Calculations on CuAgAl (C2/m) with DFT (r2SCAN) yield a CIE L* of 83, an a* of -2, a CIELAB b* of 0.00 and a chroma (C*_ab) of 2.

Calculations on YAu4In3 (R-3m, no. 166) with DFT (r2SCAN) yield a ratio of absorption cross-section to particle volume for a small sphere suspended in water at wavelengths of 400 to 700 nm of 12 μm²/μm³ and a ratio of absorption cross-section to particle volume for a small sphere suspended in water at wavelengths of 700 to 1350 nm of 3.2 μm²/μm³.

Calculations on interstitial calcium in CaCrO4 (I4_1/amd, no. 141) with r2SCAN with HSE06 band edges (remark: further charges may be stable) yield a (+1/+2) CTL above the VBM of 2.46 eV, a (+1/+2) CTL below the CBM of 1.23 eV, a (0/+1) CTL above the VBM of 3.11 eV and a (0/+1) CTL below the CBM of 0.58 eV.

With DFT (r2SCAN), we obtain for Hf2Ir (Fd-3m) a ratio of absorption cross-section to particle volume for a small sphere suspended in water at wavelengths of 400 to 700 nm of 11 μm²/μm³ and a ratio of absorption cross-section to particle volume for a small sphere suspended in water at wavelengths of 700 to 1350 nm of 4.1 μm²/μm³.

Calculations on AsTe2 (R-3m, no. 166) with SevenNet-0 (machine-learned potential) (remark: doubtful: it includes the strain energy of another functional's geometry) yield a formation energy from the elements of -0.02 eV per atom.

In experiments on Tl4CdI6 (P4/mnc), the optical gap is 2.8 eV (at an unstated temperature). Calculations on Tl4CdI6 (P4/mnc) (on the r2SCAN+rVV10 structure) with r2SCAN0 yield a calculated lowest direct bandgap of 3.52 eV.

Calculations on a selenium vacancy in CdZn3Se4 (P-43m, no. 215) with hybrid DFT (HSE06) yield a (0/+2) CTL above the VBM of 1.34 eV and a (0/+2) CTL below the CBM of 0.76 eV.

With DFT (r2SCAN), we obtain for BaLaGa3O7 (Cmm2, no. 35) a m_e*[010] of 0.38 m₀, a m_e*[100] of 0.40 m₀ and an electron effective mass along [001] of 0.43 m₀.

With DFT (r2SCAN), we obtain for AgTaWO6 (R3, no. 146) a 4d-projected electron count per Ag site in the occupied bands of 9.9, an Ag 4d-band center vs. VBM (occupied states) of -1.19 eV, a 5d-projected electron count per Ta site in the occupied bands of 2.3, a Ta 5d-band center vs. VBM (occupied states) of -4.37 eV, a 5d-projected electron count per W site in the occupied bands of 3.0 and a W 5d-band center vs. VBM (occupied states) of -5.04 eV.

Calculations on Ir3Zn (P4/mmm) with DFT (PBEsol) yield a Debye temperature (elastic) of 373.4 K.

Calculations on Zr3InN (Pm-3m, no. 221) (uniaxial [001] strain of -1%) with hybrid DFT (HSE06) yield a calculated electronic band gap of 0.00 eV.

With r2SCAN+SOC, we obtain for electrons in Cu2HgSiSe2S2 (Fmm2) (remark: The undoped crystal's own electrons and holes change the coefficient by 10 μV/K or more up to 10¹⁸ per cm³ at 600 K and up to 10¹⁹ at 900 K, and the second set's often at heavier doping and lower temperature too. Those values hang on the gap, and on giving electrons and holes the same relaxation time. r2SCAN usually makes a gap too narrow. HSE06 gives these bands a gap of 1.30 eV) a Seebeck coefficient at 900 K and a carrier concentration of 1e+18 cm⁻³ of -245 uV/K, a Seebeck coefficient at 900 K and a carrier concentration of 1e+19 cm⁻³ of -266 uV/K and a Seebeck coefficient at 900 K and a carrier concentration of 1e+20 cm⁻³ of -159 uV/K.

Calculations on Y2RuSn2 (C2/m, no. 12) with DFT (r2SCAN) yield a formation energy from the elements of -0.70 eV per atom.

With r2SCAN+U, we obtain for CaTiO2 (R-3m, no. 166) a formation energy from the elements of -2.90 eV per atom.

With hybrid DFT (HSE06), we obtain for a lattice vacancy in Ge (remark: at or just beyond a band edge in HSE06) a (0/+1) CTL above the VBM of -0.02 eV and a (0/+1) CTL below the CBM of 0.77 eV.

With r2SCAN+rVV10 with HSE06 band edges, we obtain for a cubic CdS (110)/hexagonal MoSe2 (0001) heterostructure a band offset VBM(CdS) − VBM(MoSe2) of -1.05 eV and a band offset CBM(CdS) − CBM(MoSe2) of -0.34 eV.